{"formula": "Li₆NaO₆Sb", "sg": "R-3m", "xc": "HSE06", "calculated smallest direct gap [eV]": 4.68, "calculated energy gap including spin-orbit interaction [eV]": 4.68, "calculated direct gap Eg,dir with spin-orbit coupling included [eV]": 4.68}
{"formula": "GdO₃Ru", "sg": "Cmcm", "xc": "HSE06", "calculated smallest direct gap [eV]": 2.23}
{"formula": "NbO₆ScTa", "sg": "P4₂nm", "xc": "HSE06", "calculated smallest direct gap [eV]": 1.66}
{"formula": "Br₅Sn₂Tl", "sg": "I4/mcm", "xc": "HSE06", "calculated smallest direct gap [eV]": 3.20}
{"formula": "BaMg2N2", "sg": "P-3m1", "xc": "HSE06", "calculated smallest direct gap [eV]": 2.29, "calculated energy gap including spin-orbit interaction [eV]": 1.94}
{"formula": "Se₃SnTl", "sg": "P-1", "xc": "r²SCAN+rVV10", "calculated smallest direct gap [eV]": 1.15, "calculated energy gap including spin-orbit interaction [eV]": 0.76}
{"formula": "As₂CdNa₂Sr", "sg": "Pmc2₁", "xc": "r²SCAN+rVV10", "calculated smallest direct gap [eV]": 0.52}
{"formula": "AgS₂Y", "sg": "Pnma", "xc": "HSE06", "calculated smallest direct gap [eV]": 1.83, "calculated energy gap including spin-orbit interaction [eV]": 1.79}
{"formula": "O₆Rb₂TeZn₂", "sg": "C2/m", "xc": "HSE06", "calculated smallest direct gap [eV]": 4.00, "calculated energy gap including spin-orbit interaction [eV]": 3.93, "calculated direct gap Eg,dir with spin-orbit coupling included [eV]": 4.01}
{"formula": "Li₃Se₆SmY₂", "sg": "C2/m", "xc": "r2SCAN", "remark": "4f levels left out", "calculated smallest direct gap [eV]": 2.45}
{"formula": "Ga₂InN₃", "sg": "Cmc2₁", "xc": "HSE06", "calculated smallest direct gap [eV]": 2.16, "calculated energy gap including spin-orbit interaction [eV]": 2.16}
{"formula": "CaF₄Mg", "sg": "P2₁/c", "xc": "HSE06", "calculated smallest direct gap [eV]": 9.59}
{"formula": "TlInO2(OH)2", "sg": "Pm", "xc": "HSE06", "calculated smallest direct gap [eV]": 2.20, "calculated energy gap including spin-orbit interaction [eV]": 2.19}
{"formula": "CaCrF₆", "sg": "Fm-3m", "xc": "HSE06", "calculated smallest direct gap [eV]": 3.31}
{"formula": "Ac₂AgO₈Pu", "sg": "P-1", "xc": "HSE06", "calculated smallest direct gap [eV]": 2.32}
{"formula": "defect chalcopyrite cadmium indium telluride", "sg": "I-4", "case": "using the r2SCAN-rVV10 relaxed structure", "xc": "B3LYP", "calculated smallest direct gap [eV]": 1.92, "experiment": "smallest direct gap 1.25 eV (293 K, unpolarized, optical absorption)"}
{"formula": "Zn2NBr", "sg": "Pna21", "xc": "r2SCAN", "calculated smallest direct gap [eV]": 2.54, "experiment": "band gap 3.28 eV"}
{"formula": "Cs₆HfO₈Rb₂Sn", "sg": "P1", "xc": "HSE06", "calculated smallest direct gap [eV]": 4.05, "calculated energy gap including spin-orbit interaction [eV]": 4.04}
{"formula": "As₂Ca₂Ge", "sg": "Cmc2₁", "xc": "HSE06", "calculated smallest direct gap [eV]": 0.91, "calculated energy gap including spin-orbit interaction [eV]": 0.52}
{"formula": "C₂H₄N₄O₂S₂", "sg": "P2₁/c", "xc": "r²SCAN+rVV10", "calculated smallest direct gap [eV]": 3.38}
{"formula": "Zn2Be11S12", "sg": "C2", "xc": "HSE06", "calculated smallest direct gap [eV]": 2.57}
{"formula": "Li2EuSiTe4", "sg": "I-42m", "xc": "HSE06", "calculated smallest direct gap [eV]": 1.21}
{"formula": "C₁₄H₁₂ClNO₃S", "sg": "P-1", "xc": "r²SCAN+rVV10", "calculated smallest direct gap [eV]": 3.76}
{"formula": "wurtzite-derived magnesium germanium nitride", "xc": "r2SCAN", "calculated smallest direct gap [eV]": 3.35, "experiment": "MgGeN2 (Pna21): band gap 4.28 eV (film, optical transmittance)"}